Computed values

AlTa₃C (space group No. 221) | DFT (PBEsol) | lowest optical phonon at the zone centre (negative if imaginary): 132.7 cm⁻¹
CuIr (space group No. 123) | DFT (PBE) | lowest optical phonon at the zone centre (negative if imaginary): 158.9 cm⁻¹
GaAl₂N₃ (space group No. 71), fixed Sc₂GaN₃ cell | DFT (PBEsol) (remark: doubtful) | lowest optical phonon at the zone centre (negative if imaginary): -165.9 cm⁻¹
AlB₂N₃ (space group No. 119), under biaxial strain of +1% in the (100) plane | DFT (PBEsol) | lowest optical phonon at the zone centre (negative if imaginary): 327.6 cm⁻¹ | mean lattice thermal conductivity at 300 K: 163.2 W/(m K) | lattice thermal conductivity across the c axis at 300 K: 188.9 W/(m K) | mean lattice thermal conductivity at 300 K with a single isotope of each element: 174.0 W/(m K)
ordered Hf₀.₂₅Zr₀.₂₅Ti₀.₅N (space group No. 123) | PET-OMat-S (machine-learned potential) | lowest optical phonon at the zone centre (negative if imaginary): 111.9 cm⁻¹
ordered CdSe₀.₂₅S₀.₇₅ (space group No. 215) | DFT (PBEsol) | lowest optical phonon at the zone centre (negative if imaginary): 48.77 cm⁻¹ | birefringence (extraordinary less ordinary index): 0.000
tetragonal diplatinum silicide, under biaxial strain of +3% in the (001) plane | PET-MAD-S 1.6 (machine-learned potential) | lowest optical phonon at the zone centre (negative if imaginary): 127.2 cm⁻¹
ScInN2 (space group R3m) | PET-OMat-S (machine-learned potential) | lowest optical phonon at the zone centre (negative if imaginary): 106.4 cm⁻¹
HgZn₂SeTe₂ (space group No. 119) | DFT (PBEsol) | lowest optical phonon at the zone centre (negative if imaginary): 27.62 cm⁻¹ | mean lattice thermal conductivity at 300 K: 1.949 W/(m K) | lattice thermal conductivity across the c axis at 300 K: 2.386 W/(m K) | mean lattice thermal conductivity at 300 K with a single isotope of each element: 1.970 W/(m K)
Al₂TaTi (space group No. 123) | DFT (PBE) | lowest optical phonon at the zone centre (negative if imaginary): 129.5 cm⁻¹
Al₂RhRu (space group No. 123) | MACE-MPA-0 (machine-learned potential) | lowest optical phonon at the zone centre (negative if imaginary): 151.6 cm⁻¹
ordered Mg₀.₂₅Zn₀.₇₅S (space group No. 121) | DFT (PBEsol) | lowest optical phonon at the zone centre (negative if imaginary): 91.43 cm⁻¹ | mean lattice thermal conductivity at 300 K: 19.30 W/(m K) | lattice thermal conductivity across the c axis at 300 K: 18.97 W/(m K) | lattice thermal conductivity along the c axis at 300 K: 19.96 W/(m K) | mean lattice thermal conductivity at 300 K with a single isotope of each element: 20.21 W/(m K)
α-cristobalite SiO2 (space group P41212) | PET-OMAD-S (machine-learned potential) | lowest optical phonon at the zone centre (negative if imaginary): 38.63 cm⁻¹
infinite-layer CuCaO₂, at a pressure of 10 GPa | DFT (PBEsol) | lowest optical phonon at the zone centre (negative if imaginary): 159.4 cm⁻¹ | resistivity from phonons at 300 K (in the basal plane): 3.285 μΩ cm | resistivity from phonons at 300 K (along c): 143.6 μΩ cm | electron-phonon coupling constant λ: 0.098 | electrons' mean free path at 300 K: 37.99 nm
AlLiSi (space group No. 216), under biaxial strain of +2% in the (110) plane | DFT (PBEsol) | lowest optical phonon at the zone centre (negative if imaginary): 326.8 cm⁻¹
MoWSi4 (space group Cmmm) | DFT (PBEsol) | lowest optical phonon at the zone centre (negative if imaginary): 176.2 cm⁻¹ | electron-phonon coupling constant λ: 0.090 | electrons' mean free path at 300 K: 39.59 nm
L12 Co₃Ta | DFT (r2SCAN) | lowest optical phonon at the zone centre (negative if imaginary): 176.1 cm⁻¹
ordered Hg₀.₅Zn₀.₅Se (space group No. 160) | DFT (PBE) | lowest optical phonon at the zone centre (negative if imaginary): 32.84 cm⁻¹
PdIn (space group No. 187), fixed LiPd cell | DFT (PBEsol) | lowest optical phonon at the zone centre (negative if imaginary): 150.5 cm⁻¹ | resistivity from phonons at 300 K (in the basal plane): 3.788 μΩ cm | resistivity from phonons at 300 K (along c): 1.725 μΩ cm | electron-phonon coupling constant λ: 0.136 | electrons' mean free path at 300 K: 41.78 nm
L12 Cu₃Pd (space group No. 221) | CHGNet 0.3.0 (machine-learned potential) | lowest optical phonon at the zone centre (negative if imaginary): 105.1 cm⁻¹
silver subfluoride (Ag2F) (space group P-3m1), +1% uniaxial strain along [1-100] | MACE-MPA-0 (machine-learned potential) | lowest optical phonon at the zone centre (negative if imaginary): 78.89 cm⁻¹
B₂AsSb (space group No. 156) | DFT (PBE) | lowest optical phonon at the zone centre (negative if imaginary): 108.1 cm⁻¹
AlCu₂Pt (space group No. 225) | MACE-MPA-0 (machine-learned potential) | lowest optical phonon at the zone centre (negative if imaginary): 150.6 cm⁻¹
LiPtAl2 (space group Fm-3m) | DFT-LDA | lowest optical phonon at the zone centre (negative if imaginary): 200.7 cm⁻¹
InAg₂Au (space group No. 156) | DFT (PBEsol) | lowest optical phonon at the zone centre (negative if imaginary): 50.09 cm⁻¹ | resistivity from phonons at 300 K (in the basal plane): 7.910 μΩ cm | resistivity from phonons at 300 K (along c): 5.747 μΩ cm | electron-phonon coupling constant λ: 0.272 | electrons' mean free path at 300 K: 19.70 nm
rock-salt barium telluride (space group No. 225), uniaxially strained by -0.75% along [001] | DFT (PBEsol) | lowest optical phonon at the zone centre (negative if imaginary): 94.07 cm⁻¹ | mean lattice thermal conductivity at 300 K: 8.202 W/(m K) | lattice thermal conductivity across the c axis at 300 K: 7.878 W/(m K) | lattice thermal conductivity along the c axis at 300 K: 8.849 W/(m K) | mean lattice thermal conductivity at 300 K with a single isotope of each element: 8.428 W/(m K)
Al₂LuLaO₆ (space group No. 125) | MACE-MPA-0 (machine-learned potential) | lowest optical phonon at the zone centre (negative if imaginary): -178.4 cm⁻¹
AgScS2 (space group R-3m) | DFT (PBEsol) | lowest optical phonon at the zone centre (negative if imaginary): 46.88 cm⁻¹
ZrHf₂C₂N (space group No. 164) | SevenNet-l3i5 (machine-learned potential) | lowest optical phonon at the zone centre (negative if imaginary): 92.35 cm⁻¹
B3 aluminum arsenide, under biaxial strain of +1.5% in the (110) plane | DFT (PBEsol) | lowest optical phonon at the zone centre (negative if imaginary): 342.2 cm⁻¹
orthorhombic iron diselenide, uniaxially strained by -2% along [001] | DFT (PBEsol) | lowest optical phonon at the zone centre (negative if imaginary): 147.8 cm⁻¹ | mean lattice thermal conductivity at 300 K: 31.30 W/(m K) | mean lattice thermal conductivity at 300 K with a single isotope of each element: 37.06 W/(m K); vs measured: unstrained FeSe2 (Pnnm): thermal conductivity = 7.96 W/(m K) (polycrystal, 99.7% dense, 300 K, less the electrons' part, laser flash)
Ti2HfC2N (space group I4mm) | PET-OMat-S (machine-learned potential) | lowest optical phonon at the zone centre (negative if imaginary): 177.0 cm⁻¹